DFT results

With DFT-r2SCAN, we obtain for tetragonal F1 P1 Rh1 Sr1 (#129) an absorption of a small sphere in water (400 to 700 nm) of 15 μm²/μm³ and an absorption of a small sphere in water (700 to 1350 nm) of 12 μm²/μm³.
With DFT-r2SCAN, we obtain for BaMn3Ge2 (P63/mmc) an interband ε2 (0.5 eV) of 24, an interband ε2 (0.75 eV) of 17, an interband ε2 (1 eV) of 14, an interband ε2 (1.25 eV) of 18, an interband ε2 (1.5 eV) of 16 and an interband ε2 (2 eV) of 10.
With r2SCAN and HSE06, we obtain for cubic Cr2 Hg1 S4 (#227) an electronic permittivity of 8.37, an ionic permittivity of 4.19, a refractive index of 2.89, a birefringence of 0.000, a reflectance below the gap of 0.236 and an electronic polarisability of 23.1 Å³ per formula unit. Experimentally, it has an electronic permittivity of 8.5 (far-infrared spectra).
With DFT (LDA), we obtain for Ca2SnGeS4 (P2/m) a calculated band gap of 1.1 eV.